r2SCAN+U+rVV10 predicts that MoSeCl3 in C2/c has a bulk modulus of 18 GPa.
r²SCAN predicts that NiAs-type VP in P63/mmc has a bulk modulus of 123 GPa.
r2SCAN+rVV10 gives Mg6TiO8 in Fm-3m a bulk modulus of 151 GPa.
r²SCAN predicts that In31MnO32 in No. 107 has a bulk modulus of 93 GPa.
r²SCAN gives Mg4ZnGa in P4/mmm a bulk modulus of 48 GPa.
GGA-PBEsol gives Mn5Fe3 in Cmmm (remark: doubtful) a bulk modulus of 228 GPa.
r2SCAN+rVV10 gives K2NaZn4InF12 in Imm2 a bulk modulus of 81 GPa.
PET-OMat-S (machine-learned potential) predicts that Al6Co5Mn in No. 65 has a bulk modulus of 169 GPa.
r²SCAN gives Na2AuP in Cmcm a bulk modulus of 36 GPa.
r²SCAN gives Nb2MnPd9 in P4/mmm a bulk modulus of 192 GPa.
r2SCAN+rVV10 gives MgHgCd2S4 in Pmn21 a bulk modulus of 62 GPa.
PET-OMAD-S (machine-learned potential) predicts that TiNbTaN3 in Cm has a bulk modulus of 290 GPa.
r²SCAN predicts that AlCoY4 in No. 216 has a bulk modulus of 58 GPa.
r²SCAN predicts that δ-bismuth triborate has a bulk modulus of 149 GPa. Experiment gives BiB3O6 (C2) a bulk modulus of 38 GPa (high-pressure powder XRD).
r²SCAN gives CuPt5Si in No. 123 (on the lattice of Pt5AgSi) a bulk modulus of 182 GPa.
B3LYP, Reuss's bound, as under hydrostatic pressure predicts that barium manganese fluoride in No. 36 has a bulk modulus of 53 GPa.